{"compound": "CdLaNbO6Sr", "space_group": "No. 4", "method": "a hybrid's calculation of manganese's light (HSE06 ΔSCF on r²SCAN+U's structure, scaled to measurement)", "Eem(Mn²⁺) [eV]": 1.82}
{"compound": "Mg3ZnO4", "space_group": "P63/mmc", "method": "a hybrid's calculation of manganese's light (HSE06 ΔSCF on r²SCAN+U's structure, scaled to measurement)", "Eem(Mn²⁺) [eV]": 1.65}
{"compound": "MgO4SiZn", "space_group": "No. 74", "system": "ion: Mn2+, site: Mg", "method": "a hybrid's calculation of manganese's light (HSE06 ΔSCF on r²SCAN+U's structure, scaled to measurement)", "Eem(Mn²⁺) [eV]": 1.66}
{"compound": "CaHfO3 (calcium hafnate)", "space_group": "No. 148", "method": "a hybrid's calculation of manganese's light (HSE06 ΔSCF on r²SCAN+U's structure, scaled to measurement)", "Eem(Mn²⁺) [eV]": 2.23}